| compound | symmetry | system | method | remark | result | lab value |
|---|---|---|---|---|---|---|
| SrMoF6 | R-3 | - | r²SCAN+U | - | total magnetic moment per atom 0.25 Bohr magnetons per atom | - |
| NiBi2 | C2/m, No. 12 | - | DFT-r2SCAN | - | spectral width of the indefinite-permittivity range 0.00 eV; mean imaginary part of the interband dielectric function from 800 to 2500 nm 40 | - |
| CaScTaAu2 | I-4m2, No. 119 | - | PET-MAD-S 1.6 (machine-learned potential) | - | frequency of the lowest Γ-point optical mode (negative values denote imaginary frequencies) 78.48 1/cm | - |
| Rb3PS4 | Pnma | at 300 K | r²SCAN+rVV10 | - | frequency ω at which the normalized cumulative κL of 100 nm grains reaches 50% 33 1/cm; frequency ω at which the normalized cumulative κL of 100 nm grains reaches 90% 86 1/cm | - |
| MnPd2Li | Fm-3m, No. 225 | - | DFT-PBEsol | - | average DOS within approximately ±0.2 eV of the Fermi level 0.295 states/eV per atom; average Fermi velocity 6.351 10⁵ m/s; spin polarization ratio near the Fermi energy -3.49 %; largest local magnetic moment (spin contribution) 3.718 μ_B | - |
| CoAuGe2 | R-3m, No. 166 | - | DFT-r2SCAN | - | nearest-neighbour Co–Ge distance 2.42 Å; nearest-neighbour Au–Ge distance 2.50 Å | - |
| SnIrS | P21/c, No. 14 | - | r²SCAN shifted to the HSE06 gap | - | calculated excess of the optical onset over the energy gap 0.55 eV; photon energy at which the direct absorption coefficient reaches 10 μm⁻¹ 1.56 eV; direct contribution to the absorption coefficient at 589 nm 27 per μm; photovoltaic efficiency limit of a 0.5 μm film from direct optical transitions 15.1 % | - |
| PtIrTe6 | R-3, No. 148 | - | r²SCAN+rVV10 | - | R at λ = 450 nm 59 %; R at λ = 550 nm 63 %; R at λ = 633 nm 59 %; R at λ = 650 nm 59 % | - |
| RbLiRhCl6 | C2, No. 5 | - | r²SCAN+rVV10 | - | mean Rh spin magnetic moment including the spin polarization it induces 1 μ_B | - |
| NaPt3B | P6/mmm, No. 191 | - | DFT-r2SCAN | - | worst-axis resistivity scaling figure of merit ρ0 × λ 14.0 ×10⁻¹⁶ Ω m² | - |
| Sc2ZrZnN | P4/mmm, No. 123 | - | DFT-r2SCAN | - | number of 3d electrons per scandium atom in filled states 1.8; scandium 3d band centre (filled states only, Fermi level at zero) -1.95 eV; number of 4d electrons per zirconium atom in filled states 3.1; zirconium 4d band centre (filled states only, Fermi level at zero) -1.95 eV; number of 3d electrons per zinc atom in filled states 9.9; zinc 3d band centre (filled states only, Fermi level at zero) -6.77 eV | - |
| Sr2Pt3AuZn4 | P-4m2, No. 115 | - | DFT-r2SCAN | - | ħω_p (intraband, unscreened) 4.45 eV; lowest principal unscreened plasma frequency 3.11 eV; lowest plasmon energy 10.61 eV; −ε1/ε2 at 633 nm 0.64; total solar absorptance of an opaque surface 34 %; visible light transmission (VLT) through a 10 nm film 32 % | - |
| Tl2SnSb3O12 | P312 | - | r²SCAN+rVV10 | - | ΔEf -1.44 eV atom⁻¹ | - |
| 2H-MoSeS | P63mc | - | DFT-HSE06 | - | calculated energy band gap 1.36 eV | MoSeS (P3m1): optical gap 1.78 eV (film, 1 layer, 0 K, photoluminescence of the neutral exciton) |
| 51R-SiC | - | - | DFT-r2SCAN | signs depend on the cell's orientation | piezoelectric constant e15 0.02 C m⁻²; piezoelectric constant e22 0.00 C m⁻²; piezoelectric constant e31 -0.01 C m⁻²; piezoelectric constant e33 0.05 C m⁻² | - |
| LaGd2Ni9 | R-3m | - | DFT-r2SCAN | - | ΔEf -0.30 eV atom⁻¹ | - |
| ZrGeTe4(010)/AgYTe2(100) interface | - | - | r²SCAN+rVV10 | - | W_sep 0.13 J/m2; d_min (film–substrate) 3.59 Å; interface dipole potential -0.01 eV | - |
| K2In2Sb2O | C2/m, No. 12 | - | r²SCAN+rVV10 | - | electron density-of-states effective mass 0.52 m₀; effective density of states at the conduction band edge at 300 K 9.4e+18 per cm³; energy of the next conduction band above the lowest one 1.38 eV; effective mass of holes 0.42 m₀; mdh* 1.8 m₀; Nv at 300 K 6e+19 per cm³ | - |
| MgP4O11 | P-1, No. 2 | - | DFT-HSE06 | - | calculated energy band gap 7.43 eV | - |
| KGdS2 | R-3m | (10-14) surface, ending in S over KGd | r²SCAN+rVV10 | - | position of filled surface states above the valence band edge 0.16 eV; mean tensile surface stress (τ11 + τ22)/2 0.5 N/m | - |
| AgTaS3 | Cmcm, No. 63 | - | DFT-r2SCAN | - | shear modulus G 39 GPa; Young's modulus E 102 GPa | - |
| La2Cu2O2TeS | P4mm, No. 99 | - | DFT-r2SCAN | signs depend on the cell's orientation | lattice contribution to the linear electro-optic coefficient r51 3.08 pm/V; lattice contribution to the linear electro-optic coefficient r33 1.21 pm/V; lattice contribution to the linear electro-optic coefficient r13 -0.50 pm/V | - |
| Fe4CoPt3 | P4/mmm, No. 123 | constrained to the Fe4CoNi3 lattice | DFT-r2SCAN | - | average DOS within approximately ±0.2 eV of the Fermi level 0.620 states/eV per atom; spin polarization ratio near the Fermi energy -54.75 %; largest local magnetic moment (spin contribution) 2.947 μ_B | - |
| Eu3Pd4P4 | Pmmm, No. 47 | - | DFT-r2SCAN | - | average volume per atom 19.0 Å³ per atom | - |
| La4Rh7As6 | Im-3m | - | DFT-r2SCAN | - | volume-normalized absorption cross section of a small nanosphere in water (400–700 nm) 16 μm²/μm³; volume-normalized absorption cross section of a small nanosphere in water (700–1350 nm) 5.8 μm²/μm³ | - |
| ThSbF | I41md | - | r²SCAN+rVV10 | - | ΔEf -2.46 eV atom⁻¹ | - |
| RbIF | I4/mmm, No. 139 | constrained to the CsIF lattice | DFT-PBEsol | - | VRH shear modulus G 3.64 GPa; Hill Young's modulus EH 9.76 GPa; isotropic Poisson ratio (VRH) 0.341; isotropic aggregate VP 1.976 km/s; aggregate shear-wave velocity VS 0.972 km/s; Debye temperature (elastic) 101.0 K | - |
| RuNbO4 | I41md, No. 109 | neutral vacancy on the niobium sublattice, niobium chemical potential at its upper limit | DFT-r2SCAN | - | formation energy 8.36 eV | - |
| Nb12RhSn3 | Pmmm, No. 47 | - | DFT-r2SCAN | - | real permittivity ε′ at 633 nm -7.1; dielectric loss factor ε″ at 633 nm wavelength 31 | - |
| YScCu6 | P4/mmm | - | DFT-HSE06 | - | elastic stiffness coefficient c33 98.68 GPa; elastic stiffness coefficient c44 10.77 GPa; isotropic Poisson ratio (VRH) 0.464; isotropic aggregate VP 3.771 km/s; aggregate shear-wave velocity VS 0.978 km/s; Debye temperature (elastic) 133.1 K | - |
| amorphous Si20Sr10.6Sc10.2O46.2N13 | - | - | a learned potential | - | mass density (ρ) 3.451 g/cm^3; number density 72.461 atoms/nm³; mean coordination of the cations 5.210 | - |
| Cu3GaAl2Se6 | C2, No. 5 | - | DFT-r2SCAN | - | elastic constant C46 0.0 GPa | - |